{"compound": "Ta2NbRu", "space_group": "P4/mmm", "method": "r2SCAN meta-GGA", "average volume per atom [Å³/atom]": 16.6}
{"compound": "BaHfS3", "space_group": "C2/m", "method": "r2SCAN meta-GGA", "average volume per atom [Å³/atom]": 25.8}
{"compound": "GeSbS", "space_group": "Pnna", "method": "r2SCAN+rVV10", "average volume per atom [Å³/atom]": 28.9}
{"compound": "Sn2OF2", "space_group": "C2/m", "method": "r2SCAN+rVV10", "average volume per atom [Å³/atom]": 18.0, "observed": "volume = 18.87 Å³/atom (diffraction)"}
{"compound": "RhBiSe", "space_group": "P213", "system": "under 3 GPa", "method": "DFT (PBEsol)", "average volume per atom [Å³/atom]": 20.2}
{"compound": "MgHg2Se3", "space_group": "Cmc21", "method": "PET-OMAD-S (machine-learned potential)", "average volume per atom [Å³/atom]": 27.8}
{"compound": "Pt2CuAu8", "space_group": "C2/m", "method": "r2SCAN meta-GGA", "average volume per atom [Å³/atom]": 16.6}
{"compound": "Ti2Nb7MoTe12S4", "space_group": "P-6m2", "method": "r2SCAN meta-GGA", "average volume per atom [Å³/atom]": 25.0}
{"compound": "RbAg(NO3)2", "space_group": "P21/c", "method": "r2SCAN meta-GGA", "average volume per atom [Å³/atom]": 14.6, "observed": "volume = 14.74 Å³/atom (diffraction)"}
{"compound": "MgCd2SeSTe", "space_group": "Cm", "system": "ε_biax = +3% in the (001) plane", "method": "vdW-DF2", "average volume per atom [Å³/atom]": 32.3}
{"compound": "MgZn6In", "space_group": "P-6m2", "method": "PET-OMAD-S (machine-learned potential)", "average volume per atom [Å³/atom]": 16.3}
{"compound": "Pd5Te", "space_group": "Cmmm", "method": "r2SCAN meta-GGA", "average volume per atom [Å³/atom]": 16.0}
{"compound": "Li6Hg3Al4SiS14", "space_group": "P3", "method": "r2SCAN meta-GGA", "average volume per atom [Å³/atom]": 21.0}
{"compound": "Mg4BeB7", "space_group": "P-6m2", "method": "r2SCAN meta-GGA", "average volume per atom [Å³/atom]": 10.0}
{"compound": "Ta2Cr2AlC3", "space_group": "P63/mmc", "system": "+1% biaxial strain in the (0001) plane", "method": "PET-OMat-S (machine-learned potential)", "average volume per atom [Å³/atom]": 11.7}
{"compound": "CuAgO", "space_group": "Cmcm", "method": "r2SCAN+D4", "average volume per atom [Å³/atom]": 13.4}
{"compound": "V3CuN", "space_group": "Pm-3m", "method": "rSCAN", "average volume per atom [Å³/atom]": 11.6}
{"compound": "CsCd4P2As", "space_group": "P4/mmm", "method": "DFT (PBEsol)", "average volume per atom [Å³/atom]": 25.8}
{"compound": "LaRh0.733Pt0.267", "space_group": "Cmcm", "system": "randomly substituted solid solution", "method": "r2SCAN meta-GGA", "average volume per atom [Å³/atom]": 24.1}
{"compound": "Ir2Bi2SeS", "space_group": "P21", "method": "PET-MAD-S 1.6 (machine-learned potential)", "average volume per atom [Å³/atom]": 20.6}
{"compound": "C12H9EuN2O8", "space_group": "Cc", "method": "r2SCAN+rVV10", "average volume per atom [Å³/atom]": 10.3}
{"compound": "CsSrPuBr6", "space_group": "P-31c", "method": "r2SCAN+rVV10", "average volume per atom [Å³/atom]": 42.3}
{"compound": "C8H8N2O2", "space_group": "C2/c", "method": "HSE06+D3(BJ)", "average volume per atom [Å³/atom]": 9.3, "observed": "volume = 9.64 Å³/atom (173 K, diffraction)"}
{"compound": "Cs3KLi4O4", "space_group": "P1", "method": "DFT (PBEsol)", "average volume per atom [Å³/atom]": 24.6}
{"compound": "Ta6O", "space_group": "C2/m", "system": "under 20 GPa", "method": "BEEF-vdW", "average volume per atom [Å³/atom]": 15.3}
{"compound": "Ca8Ni15SiO24(O2)8", "space_group": "Pm", "method": "r2SCAN+U", "average volume per atom [Å³/atom]": 12.8}
{"compound": "LiPu4F10", "space_group": "P-1", "method": "r2SCAN meta-GGA", "average volume per atom [Å³/atom]": 15.3}
{"compound": "Ga6NPAs4", "space_group": "Pm", "method": "MACE-MPA-0 (machine-learned potential)", "average volume per atom [Å³/atom]": 21.0}
{"compound": "Y2Pt2Ni", "space_group": "Immm", "method": "DFT (PBEsol)", "average volume per atom [Å³/atom]": 19.3}
{"compound": "NiTi2NbN5", "space_group": "Cm", "method": "r2SCAN meta-GGA", "average volume per atom [Å³/atom]": 10.8}
{"compound": "TiAlPt10P2", "space_group": "I4/mmm", "method": "optPBE-vdW", "average volume per atom [Å³/atom]": 15.6}
{"compound": "CaZn4Si3", "space_group": "P4/mmm", "method": "r2SCAN meta-GGA", "average volume per atom [Å³/atom]": 17.4}